DFT results

MoRh₂Ba₃O₉ (P6₃/mmc, hexagonal); DFT (r2SCAN); theoretical bandgap energy: 1.46 eV
Cr₃Li₃SiO₈ (R-3m, rhombohedral); r2SCAN+U; V_zz at the Li nucleus: 0.036 ×10²¹ V/m²; Li-site field-gradient asymmetry parameter: 0.35; magnitude of C_Q(Li): 0.035 MHz; highest NQR transition frequency for Li: 0.018 MHz; V_zz at the Cr nucleus: 2.17 ×10²¹ V/m²; Cr-site field-gradient asymmetry parameter: 0.48
C₄H₆Ag₂F₆O₇S₂ (P-1, triclinic); r2SCAN+rVV10; cell volume per atom: 11.1 Å^3/atom; vs experimental value: volume = 11.77 Å³/atom (173 K, diffraction)
Y6Pt2S (P21/c); DFT (r2SCAN); V_zz at the S nucleus: -1.04 ×10²¹ V/m²; S-site field-gradient asymmetry parameter: 0.76; magnitude of C_Q(S): 1.75 MHz; highest NQR transition frequency for S: 0.956 MHz
SrSb₂B₄O₁₂ (C2/c, monoclinic); r2SCAN shifted to the HSE06 gap; photon energy at which the direct absorption coefficient reaches 1 μm⁻¹: 5.89 eV; theoretical energy difference ΔE (absorption onset minus band gap): 0.45 eV; photon energy at which the direct absorption coefficient reaches 10 μm⁻¹: 6.40 eV; α_direct at λ = 589 nm: 0.00 per μm; η_max of an ideal 0.5 μm thick solar cell (direct transitions only): 0.0 %
C₉H₁₅NO₂ (P1, triclinic); r2SCAN+rVV10; 45 component of the elastic stiffness tensor in Voigt notation: -1.0 GPa; 46 component of the elastic stiffness tensor in Voigt notation: -0.2 GPa; 56 component of the elastic stiffness tensor in Voigt notation: -1.7 GPa
Cu₂GeSe₄ (I-42m, tetragonal); DFT (r2SCAN); unscreened intraband plasma energy: 3.24 eV; position of the lowest plasmon resonance: 1.77 eV; spectral width of the transmission window above the plasmon: 0.00 eV; absorptance averaged over the solar spectrum in the opaque limit: 56 %; fraction of daylight transmitted by a 10-nm-thick film: 73 %; energy width ΔE of the hyperbolic window: 0.00 eV
ZnCuSb₂ (P-3m1, trigonal); DFT (r2SCAN); interband ε_2 at 0.5 eV: 46; interband ε_2 at 0.75 eV: 68; interband ε_2 at 1 eV: 46; interband ε_2 at 1.25 eV: 23; interband ε_2 at 1.5 eV: 18; interband ε_2 at 2 eV: 14
Mo₂S₃ (P2₁/m, monoclinic); DFT (r2SCAN); 46 component of the elastic stiffness tensor in Voigt notation: 21.8 GPa
PdSbO₄ (I4₁md, tetragonal); DFT (r2SCAN); electronic DOS at the Fermi energy: 0.12 per eV per atom
NbAu₃Se₂Te₂ (Cmm2, orthorhombic); DFT (r2SCAN) (remark: without LO-TO splitting); top zone-centre optical mode: 274 cm⁻¹
Al₂Rh₂Y (P4/nmm, tetragonal); DFT (r2SCAN); wavelength of the reflectance dip: 600 nm; reflectivity at the dip wavelength: 53 %
NbS₂ (R3m, rhombohedral), on the lattice of NbSe2; optB88-vdW; density of states within about 0.2 eV of the Fermi energy: 1.121 states/eV per atom; average band velocity magnitude at E_F: 1.716 10⁵ m/s
Ga₅Ir₂Y (Immm, orthorhombic); DFT (r2SCAN); optical dielectric constant (real part, 633 nm): 1.1; imaginary part of the relative permittivity at 633 nm: 20
Cs3BP2 (C2/c), (110) surface, 6.6 Å film; hybrid DFT (HSE06); CBM depth below vacuum: 1.10 eV
Ga₅Rh₃ (P-1, triclinic), Ge_Ga (site 3 of 5), 1 in 20; DFT (r2SCAN); lattice constant a: 4.981 Å; b: 6.637 Å; c lattice constant: 7.907 Å; doped-site bond distance d_avg, averaged over the 8 nearest neighbours: 2.608 Å; volumetric strain based on volume per atom: 0.275 %